With DFT (r2SCAN), we obtain for TbB₂C₂ (P4/mbm, #127) (remark: metallic, and in good metals electrons carry most of the heat) a κ_e (Wiedemann–Franz, 300 K) of 45 W/mK, a K/G of 1.39, a longitudinal acoustic velocity of 7.46 km/s, a shear-wave speed c_s of 4.52 km/s, an average sound velocity of 4.99 km/s, a Θ_D of 684 K and a minimum lattice thermal conductivity κ_min of 1.9 W/mK.
Calculations on post-perovskite Mn2O3 (Cmcm) with hybrid DFT (HSE06) yield a largest local magnetic moment (spin contribution) of 4.520 Bohr magnetons. Experiment gives Mn2O3 (Pbca) an ordered moment of 3.1 μB (for Mn, 2 K, neutron powder diffraction).
With DFT (r2SCAN), we obtain for Sn₃Sr₄O₁₀ (I4/mmm, #139) a valence-band separation E_v1 − E_v2 of 0.00 eV.
Calculations on FeGe2 (C2/m) with DFT (r2SCAN) yield a bulk elastic modulus of 76 GPa.
With DFT (LDA), we obtain for the (11-20) surface of Sr2AsCl (R-3m) (8.9 Å film) a theoretical band gap of 1.11 eV.
Calculations on ZrAuTlSe₃ (P2₁/m, #11) with r²SCAN+rVV10 yield an E_hull of 34 meV atom⁻¹, an energy of cohesion of 4.29 eV/atom, a ρ_calc of 8.10 g cm⁻³ and a formation energy per atom including spin-orbit coupling of -0.883 eV/atom.
Calculations on Fe(C3H6O)2(SCN)2 (P-1) with r²SCAN+rVV10 yield a 45 component of the elastic stiffness tensor in Voigt notation of 1.4 GPa, a 46 component of the elastic stiffness tensor in Voigt notation of -0.4 GPa and a 56 component of the elastic stiffness tensor in Voigt notation of 0.4 GPa.
With r²SCAN+rVV10, we obtain for amorphous Ge15As10Te46Se29 (remark: a learned potential made the glass; this method failed its lab check; its conductivities tend to be low) a κ at 300 K in the Allen-Feldman model of 0.125 W/mK and a heat diffusivity at 300 K of 0.104 mm²/s.
With HSE12s, we obtain for Y3Sb2Se (P-3m1) an electronic DOS in a window of about ±0.4 eV centered on the Fermi energy of 0.263 states/eV per atom.
Calculations on fcc Rh(100)/hexagonal SrAgP(10-10) with r²SCAN+rVV10 with HSE06 band edges (remark: this method failed a lab check: a barrier's change between two metals on one substrate) yield an electron barrier height of 1.11 eV and a hole barrier height of -0.16 eV.
With r²SCAN+rVV10, we obtain for amorphous Ta74Si26 oxide (remark: a learned potential made the glass) a Cahill–Pohl κ_min at 300 K of 0.71 W/mK, a high-temperature limit of the Cahill-Pohl minimum thermal conductivity of 0.76 W/mK, a longitudinal sound speed c_L of 3.83 km/s and a v_T of 2.24 km/s.
With DFT (r2SCAN), we obtain for Cu₂GdLiP₂ (P-3m1, #164) a μ_0M_s of 0.90 T and a spin polarization at E_F of 61 %.
With DFT (r2SCAN), we obtain for Ti2Ga3 (Fdd2) an imaginary part of the dielectric constant due to interband transitions at 0.5 eV of 48, an imaginary part of the dielectric constant due to interband transitions at 0.75 eV of 34, an imaginary part of the dielectric constant due to interband transitions at 1 eV of 29, an imaginary part of the dielectric constant due to interband transitions at 1.25 eV of 29, an imaginary part of the dielectric constant due to interband transitions at 1.5 eV of 27 and an imaginary part of the dielectric constant due to interband transitions at 2 eV of 19.
With DFT (r2SCAN), we obtain for Ir₃Ge₇ (Im-3m, #229) (300 K) a percentage ratio of third-order to harmonic forces under classical thermal sampling of 16, a Γ_4ph as a percentage of Γ_total for heat-carrying phonons of 3 and a percentage contribution of tunneling to thermal conductivity of 5.
With DFT (r2SCAN), we obtain for RbAgN₂O₆ (P2₁/c, #14) an electron occupation of the 4p subshell per rubidium atom of 6.0, a barycentre of the filled part of the Rb 4p band referenced to the valence band edge E_v of -9.07 eV, an electron occupation of the 4d subshell per silver atom of 9.9, a barycentre of the filled part of the Ag 4d band referenced to the valence band edge E_v of -1.15 eV, an electron occupation of the 2p subshell per nitrogen atom of 1.8 and a barycentre of the filled part of the N 2p band referenced to the valence band edge E_v of -8.29 eV.
With r²SCAN + SOC, we obtain for holes in delafossite AgInO2 (R-3m) (remark: The undoped crystal's own electrons and holes change the coefficient by 10 μV/K or more up to 10¹⁸ per cm³ at 600 K and up to 10¹⁹ at 900 K, and the second set's often at heavier doping and lower temperature too. Those values, of which some even have their sign reversed, hang on the gap, and on giving electrons and holes the same relaxation time. r2SCAN usually makes a gap too narrow. HSE06 gives these bands a gap of 1.61 eV) a Seebeck coefficient S at T = 600 K and doping concentration 1e+18 cm⁻³ of 687 μV/K, a Seebeck coefficient S at T = 600 K and doping concentration 1e+19 cm⁻³ of 598 μV/K, a Seebeck coefficient S at T = 600 K and doping concentration 1e+20 cm⁻³ of 400 μV/K and a Seebeck coefficient S at T = 600 K and doping concentration 1e+21 cm⁻³ of 202 μV/K.
With SevenNet-l3i5 (machine-learned potential), we obtain for Ga₂In₂PSb₃ (Cm, #8) (at 6 GPa) a cell volume per atom of 27.2 Å3/atom.
Calculations on Li₂KAs (Pmmn, #59) (temperature: 300) with DFT (r2SCAN) yield a LTC in the direction of easiest heat flow at 300 K from the phonon Boltzmann equation at the r2SCAN level of 4.10 W/mK, an average lattice thermal conductivity κ_L at 300 K without isotope scattering (Boltzmann transport equation, r2SCAN) of 2.63 W/mK, a τ_4ph⁻¹/τ_tot⁻¹ for heat-carrying modes (r2SCAN-BTE, T = 300 K) of 15.0 %, a r2SCAN BTE mean free path Λ_50 at 50% thermal conductivity accumulation at 300 K of 13.4 nm, a r2SCAN-BTE κ_l ∥ a at 300 K of 4.10 W/mK and a κ_lat,b (300 K, BTE, r2SCAN) of 2.19 W/mK.
With DFT (PBEsol), we obtain for AgCu2AlS4 (I-42m) a minimum optical phonon frequency ω_min at the Γ point (imaginary modes negative) of 63.56 1/cm, an e-ph resistivity at 300 K (I ∥ ab) of 54.66 μΩ cm, a ρ_ph(300 K) along c of 66.73 μΩ cm, a λ_ep of 0.521 and a conduction-electron mean free path at 300 K of 3.674 nm.
Calculations on Ag₃Sr₄As₃I₂ (R3m, #160) with DFT (PBEsol) yield a bulk elastic modulus of 25 GPa.
Calculations on Pt5Si4 (P-3m1) with DFT (r2SCAN) yield a formation energy per atom of -0.55 eV/atom.
With r²SCAN+U, we obtain for NpScKCl₆ (C2/c, #15) an average partial charge on potassium by Bader partitioning of 0.88 e, an average partial charge on scandium by Bader partitioning of 1.72 e, an average partial charge on neptunium by Bader partitioning of 1.98 e and an average partial charge on chlorine by Bader partitioning of -0.76 e.
With r²SCAN+rVV10, we obtain for a neutral Co vacancy in CoHfAs (Pnma, #62) (24-atom cell, chemical potentials of the pure elements) a ΔE_f of 0.62 eV.
With DFT (PBEsol), we obtain for LaY3HfZr3O14 (R-3m) a theoretical band gap of 3.06 eV.
Calculations on CrAcO₄Br (C2/m, #12) with hybrid DFT (HSE06) yield a theoretical band gap of 2.07 eV.
Calculations on Zr at the Y position in Y₃LuO₆ (C2, #5) (4c position, (x, y, z) = (0.22, 0.53, 0.47), growth chemical potentials minimizing the defect's E_form) with r²SCAN with HSE06 band edges yield an energy of defect formation with the Fermi level at the gap centre of -1.43 eV.
With DFT (r2SCAN), we obtain for ScBiO₄ (Cmmm, #65) a bulk elastic modulus of 166 GPa.
Calculations on Ni₂Lu₇Te₂ (Imm2, #44) with DFT (r2SCAN) yield a 44 component of the elastic stiffness tensor in Voigt notation of 34.0 GPa, a 55 component of the elastic stiffness tensor in Voigt notation of 37.5 GPa and a 66 component of the elastic stiffness tensor in Voigt notation of 50.5 GPa.
Calculations on CoBe₂F₆ (C2/c, #15) with r²SCAN+U yield an electron occupation of the 3d subshell per cobalt atom of 7.1, a barycentre of the filled part of the Co 3d band referenced to the valence band edge E_v of -2.03 eV, an electron occupation of the 2p subshell per fluorine atom of 5.6 and a barycentre of the filled part of the F 2p band referenced to the valence band edge E_v of -4.02 eV.
Calculations on Li3Bi2PuSe6 (C2/m) with r²SCAN shifted to the HSE06 gap yield a static refractive index n(0) of 2.82, a high-frequency dielectric constant of 7.94, a RI at 589 nm of 3.06, a long-wavelength Δn of 0.100, a birefringence (λ = 589 nm) of 0.130 and a photon energy at which the direct absorption coefficient reaches 1 μm⁻¹ of 2.97 eV.
With DFT (r2SCAN), we obtain for ScNi2Ga on Ga2AsP(001) a specific interface energy γ_i of 0.20 J/m².
Calculations on VBiEu₂O₆ (Cmc2₁, #36) with DFT (r2SCAN) yield a V_zz(Eu) of 9.77 ×10²¹ V/m², a η of the EFG at Eu of 1, an unsigned quadrupole coupling constant (QCC) of Eu of 213 MHz, a max. NQR freq. (Eu) of 56.5 MHz, a V_zz(Bi) of -27.1 ×10²¹ V/m² and a η of the EFG at Bi of 0.28.